First-principles data

Pb2TiO3(TeO3) (space group R3) / hybrid DFT (HSE06) / mean atomic volume: 15.3 Å³ per atom
Mn3S4Sc (space group R-3m) / SevenNet-l3i5 (machine-learned potential) / mean atomic volume: 16.9 Å³ per atom
BaS4SiSn (space group P2_1/m) / r2SCAN+rVV10 / mean atomic volume: 25.0 Å³ per atom
C13H12N2O2 (space group P-1), +2.4% biaxial strain in the (001) plane / HSE06+D3 / mean atomic volume: 9.8 Å³ per atom [lab value: unstrained C13H12N2O2 (P-1): volume = 10.06 Å³/atom (298 K, diffraction)]
Au3Ca2In2Pd (space group P3m1), 1 GPa / hybrid DFT (HSE06) / mean atomic volume: 21.8 Å³ per atom
ZnS (space group P3m1) / DFT (PBEsol) / mean atomic volume: 19.2 Å³ per atom [lab value: ZnS (10-layer polytype, P63mc): volume = 19.76 Å³/atom (diffraction)]
MgMnP (space group Pnma) / DFT (r2SCAN) / mean atomic volume: 15.3 Å³ per atom
CoPtCu4Al (space group Pm) / hybrid DFT (HSE06) (remark: doubtful: the cell isn't fully relaxed) / mean atomic volume: 13.1 Å³ per atom
Zr3Fe20B6 (space group Fm-3m) / DFT (r2SCAN) / mean atomic volume: 11.2 Å³ per atom
ScNi2Si2 (space group I4/mmm) / DFT (PBEsol) / mean atomic volume: 13.5 Å³ per atom
Cd2CuNpO6 (space group C2/m) / DFT (r2SCAN) / mean atomic volume: 13.1 Å³ per atom
ordered Ta0.5Nb0.5Au2 (space group Cmmm) / PET-OMat-S (machine-learned potential) / mean atomic volume: 17.5 Å³ per atom